Computed values

r2SCAN+rVV10 predicts that BaAgSb (P63/mmc) has an average QTAIM atomic volume of Ba of 28.1 Å^3, an average QTAIM atomic volume of Ag of 26.4 Å^3 and an average QTAIM atomic volume of Sb of 38.9 Å^3.
r2SCAN predicts that the (001) surface of MoPt (Pmma) has a work function φ of 5.15 eV.
r2SCAN gives platinum monosulfide (P42/m) a cell volume per atom of 17.2 A^3/atom. When PtS (P42/mmc) is measured, the volume is 18.36 Å³/atom (diffraction).
r2SCAN gives YZrAg6 (Pmm2) an electric field gradient Vzz at Y of 2.34 ×10²¹ V/m², a (Vxx − Vyy)/Vzz at the Y site of 0.38, an electric field gradient Vzz at Zr of 3.10 ×10²¹ V/m², a (Vxx − Vyy)/Vzz at the Zr site of 0.35, a modulus of the zirconium nuclear quadrupole coupling e²Qq/h of 13.2 MHz and a maximum zirconium nuclear quadrupole resonance (NQR) frequency of 3.87 MHz.
HSE06+D3 predicts that C4H9NO4S (Pc) has a cell parameter a of 6.887 angstrom, a lattice parameter b of 4.815 angstrom, a c-axis length of 12.14 angstrom, a density ρ of 1.550 g/cc, an average nearest-neighbor distance of 1.145 angstrom and an interaxial angle β in the conventional cell of 117.2 degrees.
r2SCAN+SOC gives Sb substituting for W in WP2 (C2/m) (1 in 12) a D(E) averaged from about 0.4 eV below to about 0.4 eV above EF of 0.327 states/eV per atom.
HSE06+SOC predicts that copper indium sulfide (Pna21) has a thermoelectric power of the undoped crystal at 900 K of -508 μV K⁻¹.
PET-MAD-S 1.6 (machine-learned potential) predicts that Ba2LaNbO6 (C2/m) (uniaxial [100] strain of -2%) has a cell volume per atom of 16.0 A^3/atom. As measured, unstrained Ba2LaNbO6 (C2/m) has a volume of 15.61 Å³/atom (300 K, diffraction).